Calculated properties

At the vdW-DF2 level, Se (P3_121) shows an atomic volume of 31.1 Å³/atom. Measurements on it find a volume of 27.26 Å³/atom (diffraction).